[r2SCAN+rVV10] K6MgBr8 [Fm-3m, no. 225]: entropy of lattice vibrations at 50 K = 122 J/(mol K), entropy of lattice vibrations at 100 K = 298 J/(mol K), entropy of lattice vibrations at 200 K = 530 J/(mol K), entropy of lattice vibrations at 298 K = 674 J/(mol K), entropy of lattice vibrations at 600 K = 932 J/(mol K), entropy of lattice vibrations at 1000 K = 1122 J/(mol K)
[DFT (r2SCAN)] Au3O2(CO3)2 [P2_1/c, no. 14]: entropy of lattice vibrations at 50 K = 32 J/(mol K), entropy of lattice vibrations at 100 K = 87 J/(mol K), entropy of lattice vibrations at 200 K = 185 J/(mol K), entropy of lattice vibrations at 298 K = 261 J/(mol K), entropy of lattice vibrations at 600 K = 436 J/(mol K), entropy of lattice vibrations at 1000 K = 584 J/(mol K)
[DFT (r2SCAN)] Ba2Sr(BO3)2 [R-3m]: entropy of lattice vibrations at 50 K = 26 J/(mol K), entropy of lattice vibrations at 100 K = 81 J/(mol K), entropy of lattice vibrations at 200 K = 178 J/(mol K), entropy of lattice vibrations at 298 K = 250 J/(mol K), entropy of lattice vibrations at 600 K = 403 J/(mol K), entropy of lattice vibrations at 1000 K = 531 J/(mol K)
[DFT (r2SCAN)] Tl2SiF6 [Fm-3m]: entropy of lattice vibrations at 50 K = 68.4 J/(mol K), entropy of lattice vibrations at 100 K = 132.3 J/(mol K), entropy of lattice vibrations at 200 K = 221.4 J/(mol K), entropy of lattice vibrations at 298 K = 288.0 J/(mol K), entropy of lattice vibrations at 600 K = 427.5 J/(mol K), entropy of lattice vibrations at 1000 K = 537.3 J/(mol K)
[r2SCAN+rVV10] LuSBr [Pmmn, no. 59]: entropy of lattice vibrations at 50 K = 18.3 J/(mol K), entropy of lattice vibrations at 100 K = 45.3 J/(mol K), entropy of lattice vibrations at 200 K = 86.1 J/(mol K), entropy of lattice vibrations at 298 K = 113.4 J/(mol K), entropy of lattice vibrations at 600 K = 164.1 J/(mol K), entropy of lattice vibrations at 1000 K = 201.9 J/(mol K)
[DFT (r2SCAN)] BaMo3Se3 [P6_3/m, no. 176]: entropy of lattice vibrations at 50 K = 27.3 J/(mol K), entropy of lattice vibrations at 100 K = 85.4 J/(mol K), entropy of lattice vibrations at 200 K = 179.9 J/(mol K), entropy of lattice vibrations at 298 K = 243.6 J/(mol K), entropy of lattice vibrations at 600 K = 361.9 J/(mol K), entropy of lattice vibrations at 1000 K = 450.1 J/(mol K)
[DFT (r2SCAN)] Na2MgSiO4 [Pna2_1, no. 33]: entropy of lattice vibrations at 50 K = 9.6 J/(mol K), entropy of lattice vibrations at 100 K = 36.8 J/(mol K), entropy of lattice vibrations at 200 K = 96.8 J/(mol K), entropy of lattice vibrations at 298 K = 148.8 J/(mol K), entropy of lattice vibrations at 600 K = 263.2 J/(mol K), entropy of lattice vibrations at 1000 K = 358.4 J/(mol K)
[DFT (r2SCAN)] SrDy2O4 [Pnma, no. 62]: entropy of lattice vibrations at 50 K = 13.3 J/(mol K), entropy of lattice vibrations at 100 K = 47.6 J/(mol K), entropy of lattice vibrations at 200 K = 116.2 J/(mol K), entropy of lattice vibrations at 298 K = 170.1 J/(mol K), entropy of lattice vibrations at 600 K = 281.4 J/(mol K), entropy of lattice vibrations at 1000 K = 368.2 J/(mol K)
[r2SCAN+rVV10] Ba2InGaS5 [Cmc21]: entropy of lattice vibrations at 50 K = 43.2 J/(mol K), entropy of lattice vibrations at 100 K = 114.3 J/(mol K), entropy of lattice vibrations at 200 K = 231.3 J/(mol K), entropy of lattice vibrations at 298 K = 311.4 J/(mol K), entropy of lattice vibrations at 600 K = 462.6 J/(mol K), entropy of lattice vibrations at 1000 K = 576.0 J/(mol K)
[DFT (r2SCAN)] SrCeO3 [Pnma, no. 62]: entropy of lattice vibrations at 50 K = 11.5 J/(mol K), entropy of lattice vibrations at 100 K = 39.0 J/(mol K), entropy of lattice vibrations at 200 K = 92.5 J/(mol K), entropy of lattice vibrations at 298 K = 133.5 J/(mol K), entropy of lattice vibrations at 600 K = 214.0 J/(mol K), entropy of lattice vibrations at 1000 K = 276.0 J/(mol K)
[r2SCAN+U] Ca3Ni3PdO8 [R-3m, no. 166]: entropy of lattice vibrations at 50 K = 9 J/(mol K), entropy of lattice vibrations at 100 K = 52 J/(mol K), entropy of lattice vibrations at 200 K = 170 J/(mol K), entropy of lattice vibrations at 298 K = 276 J/(mol K), entropy of lattice vibrations at 600 K = 507 J/(mol K), entropy of lattice vibrations at 1000 K = 690 J/(mol K)
[DFT (r2SCAN)] tetragonal TbPO4: entropy of lattice vibrations at 50 K = 5.4 J/(mol K), entropy of lattice vibrations at 100 K = 23.4 J/(mol K), entropy of lattice vibrations at 200 K = 64.2 J/(mol K), entropy of lattice vibrations at 298 K = 99.0 J/(mol K), entropy of lattice vibrations at 600 K = 180.0 J/(mol K), entropy of lattice vibrations at 1000 K = 250.2 J/(mol K)
[DFT (r2SCAN)] V4Co5Sb5 [I-4, no. 82]: entropy of lattice vibrations at 50 K = 25 J/(mol K), entropy of lattice vibrations at 100 K = 104 J/(mol K), entropy of lattice vibrations at 200 K = 266 J/(mol K), entropy of lattice vibrations at 298 K = 388 J/(mol K), entropy of lattice vibrations at 600 K = 619 J/(mol K), entropy of lattice vibrations at 1000 K = 795 J/(mol K)
[DFT (r2SCAN)] K2Zn2Be2Si3O11 [Imma]: entropy of lattice vibrations at 50 K = 26 J/(mol K), entropy of lattice vibrations at 100 K = 94 J/(mol K), entropy of lattice vibrations at 200 K = 230 J/(mol K), entropy of lattice vibrations at 298 K = 348 J/(mol K), entropy of lattice vibrations at 600 K = 622 J/(mol K), entropy of lattice vibrations at 1000 K = 854 J/(mol K)
[DFT (r2SCAN)] Ag5(PO4)Te [P4/nmm, no. 129]: entropy of lattice vibrations at 50 K = 75 J/(mol K), entropy of lattice vibrations at 100 K = 165 J/(mol K), entropy of lattice vibrations at 200 K = 292 J/(mol K), entropy of lattice vibrations at 298 K = 377 J/(mol K), entropy of lattice vibrations at 600 K = 547 J/(mol K), entropy of lattice vibrations at 1000 K = 681 J/(mol K)
[r2SCAN+U] Co2Te3O8 [C2/c, no. 15]: entropy of lattice vibrations at 50 K = 26 J/(mol K), entropy of lattice vibrations at 100 K = 82 J/(mol K), entropy of lattice vibrations at 200 K = 195 J/(mol K), entropy of lattice vibrations at 298 K = 287 J/(mol K), entropy of lattice vibrations at 600 K = 484 J/(mol K), entropy of lattice vibrations at 1000 K = 642 J/(mol K); vs observed: standard entropy = 319.2 J/(mol K) (powder, 298.15 K, relaxation calorimetry)